Formula	Symmetry	Case	Functional	Remark	Result	expt.
Ag2TiTeO6	R3	-	r²SCAN	-	largest linear electro-optic coefficient 4.44 pm/V; (n³r)_max 53.3 pm/V; max. EO figure of merit n³r/εr (εr parallel to the field) 3.38 pm/V	-
TlMnSbCl6	P312	-	r²SCAN+U+rVV10	-	E above hull 52 meV atom⁻¹; calculated density 3.69 g cm⁻³; SOC-corrected formation energy -1.196 eV atom⁻¹	-
NiCu3	I4/mmm	-	r²SCAN	-	hyperbolic bandwidth 0.00 eV; avg. Im ε_inter for λ from 800 to 2500 nm 50	-
Al₄As₂O₉	Pbam, No. 55	at T = 300 K	r²SCAN	-	100 × F_cubic/F_harmonic at classical thermal displacements 13; four-phonon scattering as a percentage of all scattering of heat-carrying phonons 3; percentage of lattice thermal conductivity from wave-like tunnelling 3	-
BaAuSbSe₃	P2₁/m, No. 11	-	r²SCAN+rVV10	-	energy offset between the first and second valence bands 0.43 eV	-
monoclinic ZrTe₃(001)/orthorhombic Sb₂Se₃(100)	-	-	r²SCAN+rVV10	this method failed a lab check: work of separation	work of separation per unit area 0.27 J/m2	-
Ni7Pt2Cu	P-1	-	r²SCAN	-	electron occupation of the 3d subshell per nickel atom 8.8; Ni 3d-band center vs. EF (occupied states) -2.18 eV; electron occupation of the 5d subshell per platinum atom 9.0; Pt 5d-band center vs. EF (occupied states) -4.06 eV; electron occupation of the 3d subshell per copper atom 9.7; Cu 3d-band center vs. EF (occupied states) -3.00 eV	-
HoCrBr₆	C2, No. 5	-	r²SCAN+U+rVV10	-	local magnetic moment on Cr excluding 4f moments 2.91 Bohr magnetons	-
AgCd₂AlSe₄	P1, No. 1	P1-type order, 54% pairs of dissimilar atoms	PET-OMat-S (machine-learned potential)	-	cell volume per atom 28 Å³ per atom	-
SiTe₂O₈	P1̄, No. 2	-	HSE06	-	cell volume per atom 13 Å³ per atom	-
Ca₈ZrTi₁₅O₄₀	Cm, No. 8	-	r²SCANh	-	cell volume per atom 13 Å³ per atom	-
InₓAl₁₋ₓSb (x = 0.125)/AlSb heterojunction, (001) orientation, at the in-plane lattice constant of InAs	-	-	HSE06 + SOC	-	band offset CBM(AlSb) − CBM(In₀.₁₂₅Al₀.₈₇₅Sb) 0.001 eV; band offset VBM(In₀.₁₂₅Al₀.₈₇₅Sb) − VBM(AlSb) 0.103 eV; theoretical band gap Eg of In₀.₁₂₅Al₀.₈₇₅Sb 1.315 eV; theoretical band gap Eg of AlSb 1.419 eV	-
SrAgAsS₃	P2₁3, No. 198	-	HSE06	-	theoretical band gap 3.7 eV	-
BaRh₆B₄	P6/mmm, No. 191	-	r²SCAN, quasi-harmonic to first order	-	r²SCAN orientation-averaged coefficient of linear thermal expansion at room temperature 8.3 10⁻⁶/K; average linear thermal expansion coefficient from 300 to 1000 K calculated with r2SCAN 9.47 10⁻⁶/K; mode-averaged Grüneisen parameter at room temperature calculated with the r²SCAN functional 1.83; constant-volume thermal pressure coefficient at room temperature from the r2SCAN functional 4.49 MPa/K	-
MgZn3S4	Pm	-	r²SCAN	-	shear modulus 29.9 GPa; E-modulus 78.9 GPa; transverse contraction ratio 0.32; calculated density 3.56 g cm⁻³; bulk modulus of elasticity 72.6 GPa; elastic anisotropy index Aᵁ 0.18	-
LiCa₂C₃H	P4/mbm, No. 127	-	r²SCAN	-	C11 125 GPa; C12 57.0 GPa; C13 41.4 GPa; C33 194 GPa; C44 27.3 GPa; C66 92.1 GPa	-
CuMg₃₀AlO₃₂	P4/mmm, No. 123	-	r²SCAN	-	phonon cutoff frequency 741 cm⁻¹; highest long-wavelength LO phonon frequency ωLO 741 cm⁻¹; mean phonon frequency 397 cm⁻¹; ΘD from the first moment of the phonon DOS 761 K; maximum phonon gap width Δω_max 0 cm⁻¹; zero-point energy correction 73.8 meV atom⁻¹	-
Sr₂RhPt₃	R3̄m, No. 166	-	r²SCAN	-	optical dielectric constant (real part, 633 nm) -9.3; imaginary permittivity ε″ at 633 nm 19	-
NbTe₄	P4/mcc, No. 124	(100) surface, Te termination above Te and Nb	r²SCAN+rVV10	-	surface energy γ 0.3 J/m2	-
SrIn₂P₂	P6₃/mmc, No. 194	S_P center	DD-RSH-CAM	further charges may be stable	(0/+) CTL above the VBM 1.03 eV; donor ionization energy (0/+) 0.00 eV	-
MnNi₅	Cmmm, No. 65	-	r²SCAN	-	μ0M 1.24 T; DOS spin polarization at EF -50 %	-
SrSnZr2O6	R3	at 8 GPa	MS-B86bl	doubtful	hole effective mass (harmonic mean over directions) 3.373 m0	-
B4 ZnO	-	S_O–Ag_Zn	HSE06	Ag_Zn–S_O(+5) can rearrange into a lower defect; Ag_Zn–S_O(+5) has rearranged away from the named sites; the host may rearrange around Ag_Zn–S_O(+5); Ag_Zn–S_O(+5) may not be converged; the host may rearrange around S_O(+2)	binding energy of the complex (positive = bound) for EF at the VBM 3.82 eV	-
Ba₂ScInS₅	Cmc2₁, No. 36	-	r²SCAN+rVV10	-	u_rms(In) along a at 298 K 0.095 Å; √⟨u_b²⟩ of In at 298 K 0.116 Å; In c-axis RMS displacement at 298 K 0.106 Å; u_rms(S) along a at 298 K 0.098 Å; √⟨u_b²⟩ of S at 298 K 0.104 Å; S c-axis RMS displacement at 298 K 0.102 Å	-
Li₂HfCl₆	R3̄, No. 148	ultrathin sheet, number of layers: 3	r²SCAN+D3(BJ)	-	cleaving energy 0.2 J/m2	-
Mg₂Co₂P	P4/mbm, No. 127	-	r²SCAN + SOC	-	orbital contribution to the P magnetic moment with spins oriented along the c axis 0.006 Bohr magnetons; orbital moment of Co for a-axis magnetisation 0.046 Bohr magnetons	-
bismuthinite (Bi₂S₃)	-	-	rVV10, under hydrostatic pressure	-	K0 36 GPa	bulk modulus 36.6 GPa (pressure-volume equation of state)
Sr₂MnHfO₆	I4/m, No. 87	-	r²SCAN	-	highest magnetic moment on any atom 2.47 Bohr magnetons; μ0M 0.00 T; E(lowest non-FM order) − E(FM) -18 meV per magnetic atom	-
UPS	P4/nmm	-	r²SCAN	-	formation enthalpy -1.5 eV atom⁻¹	-
ThPd₂Ge₂	I4/mmm, No. 139	(100) surface, 6.4 Å thick film	r²SCAN	-	average nearest-neighbor distance 2.604 Å; vertical distance between the film's topmost and bottommost nuclei 4.751 Å; shortest interatomic distance 2.434 Å	-
IrPtBi₆	C2/m, No. 12	-	r²SCAN+rVV10	-	mean Bader charge on iridium atoms -0.82 e; mean Bader charge on platinum atoms -0.84 e; mean Bader charge on bismuth atoms 0.28 e	-
AgCr₂Te₄	Fd3̄m, No. 227	-	GGA-PBEsol	-	intrinsic resistivity at 300 K 61 micro-ohm cm	-